DFT results

Calculations on monoclinic LiCa$_2$SiN$_3$ (space group P2$_1$/c) with r2SCAN yield an average on-site harmonic force constant for lithium of 75 N/m, an average on-site harmonic force constant for calcium of 133 N/m, an average on-site harmonic force constant for silicon of 517 N/m and an average on-site harmonic force constant for nitrogen of 246 N/m.
Calculations on cubic Zr$_3$TiN (space group Pm$\bar{3}$m) with r2SCAN yield a modulus of rigidity of 79.2 GPa, an elastic modulus of 200 GPa, a Poisson's ratio σ of 0.26, a D$_{calc}$ of 6.09 g cm⁻³, an incompressibility K of 140 GPa and a universal anisotropy factor A$_U$ of 0.09.
Calculations on triclinic LiFeV(PO$_4$)$_2$(OH)$_2$ (space group P1) with HSE06 yield a maximum absolute local magnetic moment on Fe (atomic-sphere integration) of 4.05 Bohr magnetons and a maximum absolute local magnetic moment on V (atomic-sphere integration) of 0.80 Bohr magnetons.
Calculations on orthorhombic YAlB$_4$ (space group Cmmm) with r2SCAN yield an electric field gradient V$_{zz}$ at Y of -1.07 ×10²¹ V/m², a η of the EFG at Y of 0.38, an electric field gradient V$_{zz}$ at Al of 0.83 ×10²¹ V/m², a η of the EFG at Al of 0.08, a magnitude of C$_Q$(Al) of 2.96 MHz and a frequency of the uppermost Al NQR line of 0.886 MHz.
Calculations on NASICON-type NaSn$_2$(PO$_4$)$_3$ (space group R$\bar{3}$) with r2SCAN yield a K/μ of 1.32, a longitudinal wave velocity of 5.73 km s⁻¹, a transverse sound velocity of 3.52 km s⁻¹, an average speed of sound of 3.88 km s⁻¹, a Debye temperature T$_D$ of 488 K and a glass limit of κ$_{lat}$ of 1.3 W/m-K.
With r2SCAN+rVV10, we obtain for rhombohedral SrBi$_2$S$_4$ (space group R$\bar{3}$m) a first-neighbor distance r(Bi–S) of 2.74 Å and a first-neighbor distance r(Sr–S) of 2.95 Å.
With r2SCAN, we obtain for Sc5MgGa3 (space group P63/mcm) a bulk modulus K of 75 GPa.
Calculations on cubic MgCr$_2$O$_4$ (space group Fd$\bar{3}$m) with r2SCAN+U+rVV10 yield a heat of formation of -2.6 eV atom⁻¹. As measured, it has a formation enthalpy of -1778 kJ/mol (298 K, Kubaschewski's thermochemical tables).
Calculations on CsPdP2O7 (space group C2) with r2SCAN shifted to the HSE06 gap yield a static index of refraction (electronic only) of 1.75, an electronic contribution to the dielectric constant of 3.05, an index of refraction at 589 nm of 1.85, a zero-frequency electronic birefringence Δn(0) of 0.207, a birefringence (λ = 589 nm) of 0.314 and a direct optical absorption onset E$_{onset}$ at 1 μm⁻¹ of 2.48 eV.
Calculations on orthorhombic V$_4$MoSn (space group Cmmm) with r2SCAN yield an orbital-resolved DOS at E$_F$ for V 3d (eV⁻¹ per V atom) of 0.94, an orbital-resolved DOS at E$_F$ for Mo 4d (eV⁻¹ per Mo atom) of 0.46, an orbital-resolved DOS at E$_F$ for Sn 5s (eV⁻¹ per Sn atom) of 0.042 and an orbital-resolved DOS at E$_F$ for Sn 5p (eV⁻¹ per Sn atom) of 0.14.
Calculations on trigonal FeGaRuO$_6$ (space group P$\bar{3}$1c) with r2SCAN+U yield an elastic stiffness constant C$_{11}$ of 347 GPa, an elastic stiffness constant C$_{12}$ of 160 GPa, an elastic stiffness constant C$_{13}$ of 127 GPa, an elastic stiffness constant C$_{33}$ of 245 GPa, an elastic stiffness constant C$_{44}$ of 92.5 GPa and an elastic stiffness constant C$_{15}$ of -4.7 GPa.
Calculations on ZrPtGe (space group P-6m2) with HSEsol yield an average DOS within approximately ±0.2 eV of the Fermi level of 0.292 states/eV per atom and a ⟨v$_F$⟩ of 6.939 10⁵ m/s.
With HSE06, we obtain for triclinic C$_{14}$H$_{10}$N$_8$S$_2$ (space group P$\bar{1}$) a computed band gap of 3.9 eV.
With r2SCAN, we obtain for tetragonal BaIr$_2$GaGe (space group P4/nmm) a dip position in the reflection spectrum of 520 nm and a R at the reflectance dip of 47 %.
Calculations on tetragonal CoSb$_2$O$_4$ (space group P4$_2$/m) with r2SCAN+U yield a computed band gap of 2.4 eV.
Calculations on a substitutional Al impurity at the Ti site (Al$_{Ti}$) in monoclinic TiSi$_2$O$_6$ (space group C2/c) (under the most favorable growth conditions for the defect) with r2SCAN with HSE06 band edges yield a formation energy (charge +1, Fermi level at VBM) of 1.46 eV, a formation energy (charge 0, Fermi level at VBM) of 1.91 eV and a formation energy (charge -1, Fermi level at VBM) of 3.33 eV.